orthorhombic lanthanum zirconium nitride (LaZr4N6) [Cmcm, No. 63] by r2SCAN meta-GGA -> absorption cross section per particle volume (C_abs/V) for a small sphere immersed in water, 400 to 700 nm 2.8 μm²/μm³, absorption cross section per particle volume (C_abs/V) for a small sphere immersed in water, 700 to 1350 nm 14 μm²/μm³
NiTeSe5 [P1] by r2SCAN+rVV10 -> density 5.23 g/cm³, energy above the convex hull of competing phases 43 meV per atom, cohesive energy 3.10 eV per atom
cubic Ti8CO [Fm-3m, No. 225] by r2SCAN meta-GGA -> density 4.662 g/cm³, average nearest-neighbor distance 2.260 Å, length of lattice vector a 8.366 Å, average distance between O and its 6 nearest neighbours 2.084 Å, average distance between C and its 6 nearest neighbours 2.099 Å
orthorhombic Y-Cr-In compound Y2Cr2In [Cmmm, No. 65] by PET-OMat-S (machine-learned potential) (remark: doubtful: it relaxed to a cell whose proportions differ from the given one's by over 8%) -> incompressibility 65 GPa
orthorhombic Ca-Ni-Pt compound Ca2NiPt2 [Immm, No. 71] by r2SCAN meta-GGA -> energy of the highest-frequency phonon mode 34 meV
pyrochlore Gd2Sn2O7 by r2SCAN meta-GGA (remark: without LO-TO splitting) -> top zone-centre optical mode 733 cm^-1 [measured: highest zone-centre phonon = 741 cm⁻¹ (Raman)]
(001) orthorhombic NaYSiO4 surface [Pnma, No. 62] by r2SCAN meta-GGA (remark: may be polar) -> surface energy per unit area 1.38 J m⁻²
monoclinic Pb2(OH)2BrCl [Cm, No. 8] by r2SCAN meta-GGA -> electron effective mass along [100] 0.26 mₑ, conduction-band effective mass along b 0.41 mₑ, conduction-band effective mass normal to the (001) plane 1.6 mₑ
h-YInO3 by HSEsol -> calculated widest gap in the density of states around E_F 3.495 eV, calculated energy of the lowest unoccupied state relative to the highest occupied state 3.495 eV [measured: band gap = 3.8 eV (powder, diffuse reflectance edge)]
CsNdGeI6 [P312] by HSE06 hybrid DFT (remark: 4f levels left out) -> calculated minimum vertical gap between the valence and conduction bands 3.50 eV, calculated band gap in the presence of spin-orbit coupling 3.33 eV, calculated min. direct gap (incl. SOC) 3.34 eV
orthorhombic Sc-Au-Zn compound Sc3Au2Zn9 [Immm, No. 71] by r2SCAN meta-GGA -> ε_2 at 3 eV excluding the intraband (Drude) term 10, ε_2 at 5 eV excluding the intraband (Drude) term 8.0
cubic Ru-Cu-Al compound RuCu2Al [F-43m, No. 216] by TPSS -> volume 12.7 Å³ per atom
ordered Hf0.5Zr0.5O2 [Cmmm, No. 65], neutral Zr vacancy (V_{Zr}), Zr-rich growth conditions by r2SCAN meta-GGA -> E_f 16.68 eV
CaCO3·H2O [P31] by r2SCAN+rVV10 -> rigidity modulus 32.9 GPa, Young's modulus 82.9 GPa, Poisson's coefficient ν 0.26, density 2.51 g/cm³, bulk modulus (K) 57.7 GPa, universal anisotropic index 0.08
Ho2Ti3Si4 [P41212] by r2SCAN meta-GGA -> ε_2 at 3 eV excluding the intraband (Drude) term 13, ε_2 at 5 eV excluding the intraband (Drude) term 11
rhombohedral CdIn4As4Se [R3m, No. 160], In-site Cr (Cr_{In}), Wyckoff site 3a, x = 0, y = 0, z = 0.4 by r2SCAN+rVV10 with HSE06 band edges -> zero-phonon line energy E_ZPL for capture of a hole by the defect with charge 0 0.23 eV, Franck-Condon shift d_FC for capture of a hole by a center of charge 0 0.17 eV, mean energy of the phonons coupled to hole capture by a centre of charge 0 19 meV, lower limit of the Huang-Rhys parameter for hole capture at q = 0 9.1, classical barrier for nonradiative hole capture in charge state 0 0.00 eV
largely disordered NiSc/a-HfO2 interface, with 2 O/nm² at the interface by r2SCAN meta-GGA (remark: a learned potential made the glass; this method failed its lab check) -> effective work function 3.527 eV
orthorhombic Co-Pt compound CoPt3 [Cmmm, No. 65] by DFT (PBEsol) -> length of lattice vector a 5.405 Å, unit cell dimension b 7.662 Å, c 2.725 Å, density 18.96 g/cm³, average nearest-neighbor distance 2.702 Å
trigonal ordered NiSe0.5S1.5 [P-3m1, No. 164], nanosheet, 2-layer by rVV10 -> cleavage energy 0.66 J m⁻²
molybdenum diselenide monolayer/AuIn2 (111) by r2SCAN+rVV10 -> work per unit area to rigidly separate the interface 0.441 J m⁻², interlayer distance 2.887 Å, contact work function 4.205 eV, vacuum level shift on adding the 2D layer 0.260 eV
(100) tetragonal Sc4SiPS2 surface [I-4m2, No. 119], slab thickness = 13.1 Å by HSE06 hybrid DFT -> calculated E_gap 0.00 eV
tetragonal calcium titanium bismuth oxide (CaTi2Bi2O) [P4/mmm, No. 123] by r2SCAN meta-GGA -> ⟨q_Bader⟩(Ca) 1.43 e, ⟨q_Bader⟩(Ti) 1.35 e, ⟨q_Bader⟩(Bi) -1.36 e, ⟨q_Bader⟩(O) -1.41 e
rhombohedral calcium nickel iridium boride (Ca3Ni6IrB2) [R-3m, No. 166] by r2SCAN meta-GGA -> colour parameter L* 78, CIELAB a* (+ red, − green) 3, b* 4, chroma (C*_ab) 5
V3Co4Ge2Si2 [Immm] by DFT (PBEsol) -> lowest optical phonon frequency at Γ (imaginary shown as negative) 93.30 cm^-1